| compound | symmetry | theory | result | expt. |
|---|---|---|---|---|
| SrPtCl₆ | R3̄m | HSE06 | theoretical least direct gap 2.85 eV | - |
| SiO2 | Fd-3m | HSE06 | theoretical least direct gap 7.16 eV | SiO2 (P42/mnm): optical gap = 8.75 eV (single crystal, 290 K, optical absorption threshold) |
| YAgS2 | I41md | HSE06 | theoretical least direct gap 3.15 eV | - |
| Li₂SiF₆ (lithium hexafluorosilicate) | P312 | HSE06 | theoretical least direct gap 11.06 eV | - |
| BaZn₃V₂O₈(OH)₂ | R3̄m | HSE06 | theoretical least direct gap 4.84 eV | - |
| Ti2Te3Se3O16 | R-3 | HSE06 | theoretical least direct gap 4.00 eV; theoretical band gap with spin-orbit coupling 3.99 eV; density 4.51 g/cm³; energy above competing phases 22 meV/atom | - |
| BiBr₃ (bismuth bromide) | C2/m | HSE06 | theoretical least direct gap 3.50 eV | - |
| LaAlCO | P4/nmm | r2SCAN+D4 | theoretical least direct gap 0.62 eV | - |
| Rb₂C₂O₄ (rubidium oxalate) | Pbam | HSE06 | theoretical least direct gap 4.69 eV | - |
| CaCdB2O5 | P21/c | r2SCANh | theoretical least direct gap 4.76 eV; density 4.01 g/cm³; energy above competing phases 6 meV/atom | - |
| MgSO4 | P-43m | HSE06 | theoretical least direct gap 7.89 eV; density 3.13 g/cm³ | MgSO4 (Cmcm): density = 2.93 g/cm³ |
| GeSi2O6 | C2 | HSE06 | theoretical least direct gap 6.93 eV | - |
| Cs₂PtAs₂ | Cmme | HSE06 | theoretical least direct gap 2.03 eV | - |